Sc2ZrGaC (P4/mmm) by HSE06 hybrid DFT → atomic volume 17.8 A^3/atom
Ag3Ni3PtO8 (C2/m, monoclinic) by r2SCAN+U → atomic volume 12.6 A^3/atom
RaSeF6 (R-3m, rhombohedral) by r2SCAN meta-GGA → atomic volume 15.7 A^3/atom
BAs0.036N0.964 (P6_3/mmc, hexagonal), disordered solid solution by r2SCAN+rVV10 (remark: The cell didn't keep the structure that is given, since its atoms moved up to 1.1 Å from their sites and the atoms of one kind of site moved 0.17 Å together, so its values are those of a distorted form) → atomic volume 9.8 A^3/atom
Y4Mg3Ni2 (P2/m, monoclinic) by r2SCAN meta-GGA → atomic volume 24.1 A^3/atom
SiC (Cmmm, orthorhombic) by BEEF-vdW → atomic volume 14.7 A^3/atom [expt.: SiC (51-layer polytype, R3m): volume 10.34 Å³/atom (diffraction)]
CO2 (P42/mnm), at 0.5 GPa by r2SCAN+D3(BJ) (remark: doubtful: two programs disagree under rVV10) → atomic volume 13.3 A^3/atom [expt.: CO2 (Pa-3) at ambient pressure: volume 14.82 Å³/atom (150 K, diffraction)]
MgHgS2 (P3m1) by HSEsol → atomic volume 23.7 A^3/atom
dolomite CaMg(CO3)2 by HSE06 hybrid DFT → atomic volume 10.7 A^3/atom [expt.: volume 10.67 Å³/atom (297 K, diffraction)]
ScAl3BN5 (R3m, rhombohedral) by PET-OMAD-S (machine-learned potential) → atomic volume 10.3 A^3/atom
YbO(OH) (Pnma) by r2SCAN meta-GGA → atomic volume 11.5 A^3/atom
C5H10N2O6 (P21) by r2SCAN+rVV10 → atomic volume 8.5 A^3/atom [expt.: volume 9.01 Å³/atom (80 K, diffraction)]
InGa2Al2As5 (I-4m2, tetragonal), ε_[110] = +1.5%, uniaxial by r2SCAN meta-GGA → atomic volume 24.0 A^3/atom
Bi2In4S9 (P-3c1, trigonal) by HSE06 hybrid DFT → atomic volume 23.9 A^3/atom [expt.: Bi2In4S9 (P21/m): volume 23.40 Å³/atom (diffraction)]
Al2NP (Cm) by DFT-LDA → atomic volume 14.5 A^3/atom
La2CdCuSi2 (P-6m2) by DFT (PBEsol) → atomic volume 22.4 A^3/atom